Calculated properties

Cs$_{2}$CN$_{2}$HCl [Pnma] | r2SCAN meta-GGA | V/N 24.0 Å³ per atom
Sr2CoReO6 [I4/m] | r2SCAN meta-GGA | total magnetic moment per atom 0.00 μ_B/atom
Ag2 Sc1 [I4/mmm] | DFT (PBEsol) | total magnetic moment per atom 0.00 μ_B/atom
Hf1 Nb1 O6 Y1 [Cc] | DFT (PBE) | V/N 12.2 Å³ per atom
HfMoN2 [P-6m2], -1% biaxial strain in the (0001) plane | PET-MAD-S 1.6 (machine-learned potential) | frequency of the lowest Γ-point optical mode (negative values denote imaginary frequencies) 140.3 cm-1
Sc4Se4S [C2/m] | r2SCAN meta-GGA | E$_{form}$ -1.99 eV per atom
wurtzite AlN [P63mc], +0.5% biaxial strain in the (0001) plane | MEAM (force field) | V/N 10.5 Å³ per atom [experiment: unstrained AlN (P63mc): volume 10.43 Å³/atom (diffraction)]
La1 Mo1 O6 Rb1 Sr1 [F$\bar{4}$3m] | MACE-MPA-0 (machine-learned potential) (remark: without LO-TO splitting) | ω$_{max}$(Γ) 792 cm-1
zinc-blende GaSb [F-43m] | DFT (PBEsol) (remark: without LO-TO splitting) | ω$_{max}$(Γ) 220 cm-1 [experiment: highest zone-centre phonon 226 cm⁻¹ (by Raman scattering, on a bulk sample)]
C5 Ge2 Si3 [P3m1], -3% isotropic strain within the (0001) plane | GFN1-xTB (tight binding) | elastic strain energy 31.36 meV per atom | mean in-plane stress σ$_{∥}$ (positive = tensile) -14.98 GPa
C1 Ru1 Ti1 W1 [P$\bar{6}$m2] | DFT (PBEsol) | frequency of the lowest Γ-point optical mode (negative values denote imaginary frequencies) 56.51 cm-1
F2 Hg3 Se2 [I2$_{1}$3] | HSE06 hybrid DFT | theoretical min. direct gap 2.94 eV
GaTeCl [Pnnm], (010) surface, against: Si | r²SCAN+rVV10 | surface IE (semilocal DFT) 6.77 eV | depth of the conduction band minimum below the vacuum level in semilocal DFT 4.24 eV
Be8 S3 Se5 [I$\bar{4}$m2] | DFT-LDA (remark: doubtful: it includes the strain energy of another functional's geometry) | energy relative to the composition-weighted average of BeSe and BeS in their F$\bar{4}$3m forms 11.85 meV per atom
La1 O1 Se1 [Cmce] | r2SCAN meta-GGA | crystallographic density D$_{x}$ 6.16 g/cm³ | decomposition energy (negative if stable) 29 meV per atom | cohesive energy per atom 5.94 eV per atom
LiCu2TaSe4 [Pma2] | DFT (PBE) | V/N 24.7 Å³ per atom
RbNi3AlO8 [R-3m] | r²SCAN+rVV10 | bulk elastic modulus 67 GPa
C1 N1 Ti2 [P$\bar{6}$m2] | r2SCAN meta-GGA | bulk resistivity at room temperature 19.7 micro-ohm cm
Sb4 Se3 Te3 [P2/m], nanosheet, 1 monolayer | DFT-LDA | m$_{e}$* 0.11 m0
Sb1 Y1 Zr1 [I4/mmm] | r²SCAN+rVV10 | crystallographic density D$_{x}$ 6.65 g/cm³ | decomposition energy (negative if stable) 14 meV per atom | cohesive energy per atom 5.33 eV per atom | D(E$_{F}$) 0.93 per eV per atom
Al4 Ca4 H3 Si4 [P3m1] | DFT (PBEsol) | V/N 17.5 Å³ per atom
Ca1 H2 Pd1 [P4/mmm] | r²SCAN+rVV10 | theoretical electronic band gap 0.00 eV
Cl6 Cs2 Cu1 H1 [I4/mmm], gap: G0W0 | the Bethe-Salpeter equation (on r²SCAN's bands) | BSE binding energy of the lowest singlet exciton 1.411 eV | energy of the first bright exciton relative to the lowest singlet exciton 787 meV | splitting between the lowest singlet and the first non-dark singlet 708 meV | exciton singlet–triplet splitting 274.8 meV
Fe [Fm-3m], +0.8% biaxial strain in the (001) plane | DFT (PBEsol) (remark: doubtful) | mean density of states in a window of roughly ±0.2 eV centred on E$_{F}$ 1.647 states/eV per atom | Fermi-surface average of v$_{F}$ 3.701 10⁵ m/s | elastic strain energy 1.764 meV per atom | mean in-plane stress σ$_{∥}$ (positive = tensile) 3.686 GPa
AlAs (aluminum arsenide), +1.6% isotropic strain within the (111) plane | PBE+D3 | reciprocal of the direction-averaged inverse hole effective mass 0.221 m0 | elastic strain energy 5.623 meV per atom | mean in-plane stress σ$_{∥}$ (positive = tensile) 2.400 GPa
β-quartz silica | DFT (PBE) | E$_{form}$ -2.76 eV per atom [experiment: SiO2 (low-temperature quartz, P3121): formation enthalpy -911.5 kJ/mol (298 K)]
Be1 Ca1 H1 P1 [P6$_{3}$mc] | r2SCAN meta-GGA | crystallographic density D$_{x}$ 2.43 g/cm³ | decomposition energy (negative if stable) 107 meV per atom | cohesive energy per atom 3.69 eV per atom
Fe1 Mn1 Ni2 [P4/mmm] | r2SCAN meta-GGA | crystallographic density D$_{x}$ 8.04 g/cm³ | decomposition energy (negative if stable) 60 meV per atom | cohesive energy per atom 4.44 eV per atom | D(E$_{F}$) 0.70 per eV per atom
Ar1 H2 Se4 Ti1 [Pmn2$_{1}$] | r²SCAN+D4 | crystallographic density D$_{x}$ 3.77 g/cm³ | decomposition energy (negative if stable) 42 meV per atom
cubic diamond (carbon), +1.6% (001) biaxial strain, out-of-plane dimension fixed | r2SCAN meta-GGA | theoretical electronic band gap 3.84 eV [experiment: unstrained C (diamond, Fd-3m): band gap 5.6 eV (300 K)]
As1 Mn1 N1 Th1 [P4/nmm] | r²SCAN+rVV10 | crystallographic density D$_{x}$ 8.34 g/cm³ | decomposition energy (negative if stable) -158 meV per atom | cohesive energy per atom 5.87 eV per atom
AlB2-type titanium diboride | r2SCAN meta-GGA | phonon-limited basal-plane resistivity at 300 K 6.396 micro-ohm cm | ρ$_{c}$ (phonon-limited, 300 K) 8.075 micro-ohm cm | electron-phonon coupling constant λ 0.126 | electron mean free path at 300 K 37.44 nm [experiment: resistivity 9 μΩ cm (298 K, probably sintered sample), resistivity 6.5 μΩ cm (single crystal, along c, 293 K)]